compound, symmetry, case, method, remark, result, experiment
Au1 Si1 Ti1 Zn1, Pmmm, -, HSE06, -, transverse speed of sound in a polycrystal 2.515 km/s; elastic Debye temperature 338.0 K, -
1T-CrS2, -, -, r2SCAN + spin-orbit coupling, -, magnetic anisotropy energy -0.013 meV per magnetic atom; spin magnetisation 0.48 T, -
Li2NiO3, C2/m, at 600 K, r2SCAN+U, -, frequency below which heat is carried (50%) 136 cm-1; frequency below which heat is carried (90%) 373 cm-1, -
Ga1 Mg3 N3, P2/m, -, HSEsol, -, net magnetic moment 0.00 μB/atom, -
Cd1 Ga2 Se4, P-42m, -, HSE06, -, theoretical smallest direct gap 1.962 eV, Cd1 Ga2 Se4 (I-4): smallest direct gap 2.5 eV (photoconductivity)
Ca2 Cu1 F8, C2/m, -, r²SCAN, -, nearest neighbours (Cu–F) 1.74 Å; nearest neighbours (Ca–F) 2.23 Å, -
Ba2 Ge4 Ni1 Zn3, P-4m2, -, r²SCAN, -, theoretical band gap 0.00 eV, -
MoTe2 on ZrS3, -, -, r2SCAN+rVV10, -, binding energy 17.42 meV/Å²; spacing 3.61 Å; interface dipole -0.027 eV, -
Ga1 La1 Se2, Cm, -, r2SCAN and r2SCAN+rVV10, signs depend on the cell's orientation, ions' part of the Pockels coefficient (r33) 3.83 pm/V; ions' part of the Pockels coefficient (r23) -0.97 pm/V; ions' part of the Pockels coefficient (r13) -1.15 pm/V; ions' part of the Pockels coefficient (r21) -1.07 pm/V; ions' part of the Pockels coefficient (r11) -0.71 pm/V; ions' part of the Pockels coefficient (r31) -0.49 pm/V, -
Be3B2N4, P63mc, -, r²SCAN, -, electronic permittivity by r2SCAN 4.47, -
O7 P2 Si1, P63/m, -, HSE06, -, theoretical band gap 8.22 eV, -
TiCoP, Pnma, -, r2SCAN + spin-orbit coupling, "The undoped crystal's own electrons and holes change the coefficient by 10 μV/K or more up to 10²¹ per cm³ at 300 K, up to 10²¹ at 600 K and up to 10²¹ at 900 K, and the second set's often at heavier doping and lower temperature too. Those values, of which some even have their sign reversed, hang on the overlap, and on giving electrons and holes the same relaxation time. r2SCAN can close a real gap. HSE06 gives these bands no gap", undoped Seebeck coefficient (300 K) 4 μV/K; undoped Seebeck coefficient (600 K) -7 μV/K; undoped Seebeck coefficient (900 K) -9 μV/K, -
Cr2ZrTe4, C2/m, -, r2SCAN+rVV10, -, elastic constant (C11) 96.0 GPa; elastic constant (C12) 37.0 GPa; elastic constant (C13) 32.7 GPa; elastic constant (C22) 93.6 GPa; elastic constant (C23) 34.4 GPa; elastic constant (C33) 105 GPa, -
InLaO3, Ia-3, random alloy, r²SCAN, "The cell didn't keep the structure that is given, since its atoms moved up to 0.9 Å from their sites, so its values are those of a distorted form", mixing energy 84.2 meV/atom; interaction parameter 0.842 eV per shared site; density 6.44 g/cm³; volume above Vegard's law -0.3 %, -
a-S37.5Ge37Ga13Te12.5, -, -, r2SCAN+D3, a learned potential made the glass, formation energy -0.240 eV/atom, -
Ir1 Rh1, C2/m, -, r²SCAN, -, reflectance (450 nm) 71 %; reflectance (550 nm) 74 %; reflectance (633 nm) 72 %; reflectance (650 nm) 72 %, -
Ca1 F6 Hg1 Mg1, Imm2, -, r²SCAN, -, lowest optical phonon at the zone centre (negative if imaginary) 17.27 cm⁻¹; mean electronic relative permittivity 2.521; long-wavelength refractive index (mean over directions) 1.588, -
Li3 Pa1 Pb2 S6, C2/m, -, HSE06, -, theoretical band gap 2.35 eV, -
MgCu2(111) [Fd-3m] with an In(101) [I4/mmm] overlayer, -, -, r2SCAN+rVV10, -, work of separation 2.07 J/m²; shortest distance across 2.54 Å; contact potential -0.493 eV, -
S2 Sn1, P21, -, SevenNet-0 (machine-learned potential), -, lowest optical phonon at the zone centre (negative if imaginary) 25.87 cm⁻¹, -
Ga1 Sr2 Zn1, P4/mmm, -, r²SCAN, -, quadrupole coupling size (Zn) 3.15 MHz; highest NQR line (Zn) 0.944 MHz; field gradient Vzz (Ga) -3.80 ×10²¹ V/m²; field gradient's asymmetry (Ga) 0.00; quadrupole coupling size (Ga) 15.7 MHz; highest NQR line (Ga) 7.86 MHz, -
In1 Ni6 V1, P4/mmm, -, r²SCAN, -, shear modulus 96.8 GPa; Young's modulus 251 GPa; Poisson ratio 0.29; density 9.20 g/cm³; hydrostatic bulk modulus 203 GPa; universal anisotropy index 0.54, -
SrSnTeO6, P312, -, r²SCAN, -, electronic permittivity 3.23; ionic permittivity 5.49; refractive index 1.80; birefringence 0.163; reflectance below the gap 0.081; electronic polarisability 13.4 Å³ per formula unit, -
B1 K3 S3, P21/c, -, HSE06, -, electronic permittivity 3.21; refractive index 1.79; birefringence 0.089; reflectance below the gap 0.080; electronic polarisability 17.9 Å³ per formula unit, -
In2 O4 Pb1, Pnma, carriers: holes, "HSE06 with spin-orbit coupling where it matters, averaged at 300 K, over all directions", -, mean hole mass in HSE06 1.32 mₑ, -
Br8 In2 Rb1 Ta1, P2/m, -, HSE06, -, theoretical band gap 0.89 eV, -
Ca1 Mo1 O3, P21/c, "(010)-oriented surface, 2 O termination above O", r2SCAN+U, -, moment within spheres of topmost atoms (Mo) 0.87 μB, -
CdAuF5, P-1, -, HSE06, -, lowest optical phonon at the zone centre (negative if imaginary) 61.59 cm⁻¹, -
Ba2C2I, P-1, -, r2SCAN+rVV10, -, elastic constant (C24) -2.2 GPa; elastic constant (C25) 2.4 GPa; elastic constant (C26) 1.2 GPa; elastic constant (C34) 0.4 GPa; elastic constant (C35) 0.8 GPa; elastic constant (C36) 0.8 GPa, -
InS, R3m, -, HSE06+D3(BJ), -, theoretical smallest direct gap 1.703 eV, "InS (orthorhombic, Pnnm): smallest direct gap 2.58 eV (single crystal, 10 K, optical absorption)"
Ca2Ag2Au15, R-3m, -, r²SCAN, -, mean Bader charge (Ca) 1.54 e; mean Bader charge (Ag) 0.20 e; mean Bader charge (Au) -0.23 e, -
K2 O6 Se2 Zn1, R-3m, T = 300 K, r²SCAN, -, cubic forces at classical thermal displacements percent of harmonic 17; four phonon percent of heat carrying phonons scattering 25; tunnelling percent of conductivity 23, -